## Ag2GaAlO4 (P-3m1)
r2SCAN results
dω/dP of the highest-frequency phonon: 4.9 cm-1/GPa
mode Grüneisen parameter γ(ω_max): 1.09
minimum phonon Gruneisen parameter with a low-frequency cutoff of 50 cm-1: -1.1
K0: 164 GPa

## Zn5Se4Te (I-4m2), -1% isotropic strain within the (100) plane
r2SCAN+D4 results
E_strained − E_unstrained: 1.762 meV per atom
mean in-plane normal stress in the tension-positive convention: -1.207 GPa

## Cr2CoNi (Pmmm)
r2SCAN results
imaginary dielectric function ε2 (interband only) at 3 eV: 25
imaginary dielectric function ε2 (interband only) at 5 eV: 6.8

## BaCuO2 (R-3m)
r2SCAN results
mean atomic volume: 22.0 Å3/atom

## Gd2MnIr4As3 (P-4m2)
PBEsol+SOC results
magnetic moment per atom: 1.58 μB per atom

## C20H8NiS12 (P-1)
r2SCAN+rVV10 results
mean atomic volume: 13.9 Å3/atom
experiment: volume = 14.08 Å³/atom (diffraction)

## GdIrGe (Pnma)
r2SCAN results
ρ: 12.3 g/cc

## Pm-3m ScF3(110) on Pm-3m BaSnO3(110), fit 2
r2SCAN+rVV10 results
work per unit area to separate the interface into two free surfaces: 2.26 J/m²
minimum atom–atom distance between film and substrate: 1.93 Å
interface dipole potential: 2.22 eV

## LaRu2RhB2 (Cmmm)
r2SCAN results
Vzz(La): 38.5 ×10²¹ V/m²
EFG asymmetry parameter η at the La site: 0.20
modulus of the lanthanum nuclear quadrupole coupling e²Qq/h: 192 MHz
highest pure quadrupole resonance frequency of lanthanum: 40.9 MHz
Vzz(Ru): 6.84 ×10²¹ V/m²
EFG asymmetry parameter η at the Ru site: 0.45

## KNaSe (Pnma), at 300 K
r2SCAN+rVV10 results
median phonon mean free path for heat conduction: 15 nm
median phonon group velocity (heat-carrying modes): 2.0 km s⁻¹
median phonon lifetime (heat-carrying modes): 7.8 ps

## Hf2Ni4ZnGa (P-3m1)
r2SCAN results
bulk modulus B0: 170 GPa

## Li5MnH8 (Cmmm)
r2SCAN shifted to the HSE06 gap results
direct absorption edge (α = 1 μm⁻¹): 3.88 eV
calculated absorption onset relative to the band gap: 1.04 eV
direct absorption edge (α = 10 μm⁻¹): 5.48 eV
α at 589 nm (direct transitions only): 0.00 per μm
theoretical maximum power conversion efficiency of a 0.5 μm thick solar cell from direct absorption: 0.5 %